## Cs2SrMg2S4 (C2/m)
PBEsol results
mean atomic volume: 28.8 Å³ per atom

## rock-salt ScN
r²SCAN results
mean atomic volume: 11.5 Å³ per atom
expt.: volume 10.94 Å³/atom (diffraction)

## B2Al4N3As3 (Cm)
PBEsol results
mean atomic volume: 14.9 Å³ per atom

## monoclinic Li5MoO5 (C2/m)
r²SCAN results
mean atomic volume: 9.4 Å³ per atom

## tetragonal Ba2MgF6 (I4/mmm)
HSE06 results
mean atomic volume: 15.0 Å³ per atom

## ScHfZr6 (Amm2)
r²SCAN results
mean atomic volume: 23.4 Å³ per atom

## cubic Li5InCl8 (F-43m)
r²SCAN results
mean atomic volume: 20.9 Å³ per atom

## C11b Zr2Pd
BEEF-vdW results
mean atomic volume: 20.4 Å³ per atom
expt.: volume 19.87 Å³/atom (diffraction)